DFT results

compound  space group  system  functional  remark  result  experiment
La5Al2Se2  Cmce, #64  -  r2SCAN+rVV10  -  net magnetization 0.09 Bohr magnetons per atom  -
LiCa2MgN2  R3m, #160  spin-orbit: if heavy  r²SCAN  -  r2SCAN resistivity of a square wire of width 8 nm at 300 K, including any spin-orbit correction 28.3 uOhm cm; phonon-limited mass resistivity at 300 K 25.8 μΩ cm g/cm³  -
Li3TlTiS4  P-43m  S vacancy  r2SCAN+rVV10 with HSE06 band edges  further charges may be stable  zero-phonon line (ZPL) for hole capture at q = 0 2.61 eV; lattice relaxation energy for hole capture by the 0 charge state 0.39 eV; ⟨ħω⟩ (h⁺ capture, initial q = 0) 31 meV; lower-bound estimate of the Huang–Rhys parameter S for hole trapping in charge state 0 12.3; classical energy barrier for hole capture by multiphonon emission at charge 0 3.21 eV; E_em (radiative h⁺ capture, initial charge 0) 2.22 eV  -
HfCu6Zn2Al2Si2  Immm, #71  (010) surface plane  r²SCAN  on the HfZn2Si2 side of (010), next to Hf and Zn  DFT-r2SCAN energy of side-by-side NH3 dissociation products -1.59 eV  -
MgO  Fm-3m, #225  (B_Mg–Va_O) defect complex  HSE06  B_Mg–v_O can rearrange into a lower defect; some electrons of B_Mg(-2) may be the host's own  pairing energy (isolated defects minus complex) for E_F at the CBM 1.03 eV  -
Sr2Ni2Ge  C2/c, #15  -  r²SCAN  -  reflectance at a wavelength of 450 nm 44 %; reflectance at a wavelength of 550 nm 51 %; reflectance at a wavelength of 633 nm 54 %; reflectance at a wavelength of 650 nm 55 %  -
Ac2CoCuO6  C2/m, #12  neutral point defect Va_Cu, cell size N_atoms = 40  BEEF-vdW  -  DOS within ~0.4 eV of E_F 0.554 states/eV per atom; spin polarization P close to the Fermi level -63.05 %; maximum spin magnetic moment on a single atom 1.166 μ_B  -
C12H18Br4  Cc, #9  point defect Va_H, at (0.39, 0.4, 0.06), Wyckoff 4a  HSE06  further charges may be stable  (+/0) level relative to the valence band maximum 0.94 eV; donor ionization energy (+/0) 4.42 eV; acceptor ionization energy (0/−) 3.06 eV; (0/−) level's depth below the conduction band minimum 2.30 eV  -
LaIn3  Pm-3m, #221  -  GGA-PBEsol  -  cell length a 4.704 Å  a = 4.732 Å
KAg2CeI6  R-3, #148  -  r2SCAN+U  -  calculated min. direct gap 2.11 eV; calculated band gap including spin-orbit coupling 2.03 eV  -
DyTaB4  P6/mmm, #191  -  r²SCAN  -  lowest principal resistivity ρ_min at 300 K (phonon scattering only) 6.70 uOhm cm; maximum-to-minimum directional resistivity ratio 1.89; electrical resistivity due to phonon scattering at 77 K, calculated with Ziman's formula and the r2SCAN functional 0.70 uOhm cm; temperature coefficient of the phonon-limited resistivity at 300 K in r2SCAN 0.493 % per K; Drude momentum relaxation time at T = 300 K calculated with r²SCAN 28.2 fs; Drude plasma frequency calculated with r2SCAN 4.67 eV  -
Ti2Ni3CuAl2  P3m1  Co substituting for Ni (next to 3 Al, 1 Cu, 3 Ni and 4 Ti), 1 in 12  r2SCAN+rVV10  -  substitution energy E_sub 0.48 eV  -
ZnMn2UO6  R3, #146  -  r2SCAN+U+rVV10  -  volume 12.0 Å^3/atom  -
KSbI4  C2/m, #12  -  r2SCAN+rVV10  -  elastic tensor component C11 18.9 GPa; elastic tensor component C12 8.2 GPa; elastic tensor component C13 8.0 GPa; elastic tensor component C22 26.3 GPa; elastic tensor component C23 6.6 GPa; elastic tensor component C33 22.0 GPa  -
Nb4MnSi3  I4/mcm, #140  -  r²SCAN  -  magnitude of e²qQ/h at the Mn site 37.8 MHz; highest Mn NQR frequency 11.2 MHz  -
BaMnO3  P63mc, #186  -  LAK  -  cell length a 5.774 Å; cell parameter along the c axis 4.864 Å  a = 5.7, c = 4.816 Å (powder X-ray diffraction)
CrAsSiO  Pmmn  spins up-up-down-down  PBEsol+SOC  -  net magnetization 0.00 Bohr magnetons per atom  -
LaNi4Zn  F-43m, #216  -  r²SCAN  -  real part of the dielectric function at 633 nm -7.6; Im(ε) at 633 nm 23  -
Tl4VF7  C2/m, #12  -  r2SCAN+U shifted to the HSE06 gap  -  RI (long-wavelength limit) 1.80; optical dielectric constant 3.22; 589 nm refractive index 1.83; optical birefringence (λ → ∞) 0.071; birefringence (λ = 589 nm) 0.080; reciprocal dispersive power 33  -
Ti4N3  Cmmm, #65  neutral point defect Va_Ti (4-fold site), N-rich limit, 28-atom supercell  LDA  doubtful: it includes the strain energy of another functional's geometry  formation energy 0.23 eV  -
TiPdNiAu  I-4m2  -  SevenNet-0 (machine-learned potential)  -  lowest zone-center optical phonon frequency (negative if imaginary) 117.3 cm⁻¹  -
V3Br8  R-3m, #166  -  r2SCAN+U+rVV10  -  Drude plasma frequency 0.68 eV; rms electron group velocity at E_F 0.86 ×10⁵ m/s; interconnect figure of merit ρλ 102 ×10⁻¹⁶ Ω m²; lowest plasma frequency ω_p 0.06 eV; maximum Drude plasma frequency 0.84 eV; resistivity × MFP along the best axis 68.8 ×10⁻¹⁶ Ω m²  -
CuNi2(PO4)2  P21/c  at 300 K  r2SCAN+U  -  Λ_median of heat-carrying phonons 58 nm; v_median of heat-carrying phonons 3.2 km s⁻¹; median phonon scattering time for heat-carrying modes 16 ps  -
In3Ga4Sn2  P-1, #2  -  r²SCAN  -  elastic tensor component C44 11.5 GPa; elastic tensor component C55 8.4 GPa; elastic tensor component C66 11.8 GPa; elastic tensor component C14 1.2 GPa; elastic tensor component C15 -0.4 GPa; elastic tensor component C16 -5.6 GPa  -